According to r²SCAN, NbMoAlC [P-6m2] has a N(E) within ~0.2 eV of E_F of 0.403 states/eV per atom, a Hill shear modulus of 125.7 GPa, a Hill Young's modulus E_H of 309.8 GPa, a C11 of 342.6 GPa, a C12 of 83.02 GPa and a C13 of 142.2 GPa.
At the r²SCAN level, Li [Im-3m] shows a N(E) within ~0.2 eV of E_F of 0.436 states/eV per atom, a mean Fermi velocity ⟨v_F⟩ of 9.323 10⁵ m/s, a direction-averaged Drude plasma frequency of 6.972 eV and an orientation-averaged ρλ product of 9.639 10⁻¹⁶ Ω m². In the lab, it shows a plasma energy of 6.4 eV (by fitting optical data).
At the GGA-PBEsol level, CuAl2 [P-3m1] (on the lattice of NiAl2) shows a N(E) within ~0.2 eV of E_F of 0.223 states/eV per atom.
At the GGA-PBEsol level, CSi3 [R3m] shows a N(E) within ~0.2 eV of E_F of 0.232 states/eV per atom and a mean Fermi velocity ⟨v_F⟩ of 8.245 10⁵ m/s.
At the r²SCAN+rVV10 level, monoclinic ordered Hf0.5Ti0.5N [C2/m] (+2.4% equibiaxial strain in (001), other strain components zero) shows a N(E) within ~0.2 eV of E_F of 0.422 states/eV per atom.
According to GGA-PBE, B2 RuAl ((001) plane strained biaxially by -2%) has a N(E) within ~0.2 eV of E_F of 0.774 states/eV per atom, a mean Fermi velocity ⟨v_F⟩ of 5.600 10⁵ m/s, a direction-averaged Drude plasma frequency of 7.814 eV, an ab-plane unscreened plasma frequency of 7.801 eV, a Drude plasma energy ħω_p along the c axis of 7.840 eV and an orientation-averaged ρλ product of 5.572 10⁻¹⁶ Ω m².
At the r²SCAN level, tetragonal Ta2CuAl5 [P4/mmm] shows a N(E) within ~0.2 eV of E_F of 0.481 states/eV per atom.
According to rVV10, the B1 HfN(001) surface (slab thickness = 11.4 Å) has a N(E) within ~0.2 eV of E_F of 0.334 states/eV per atom.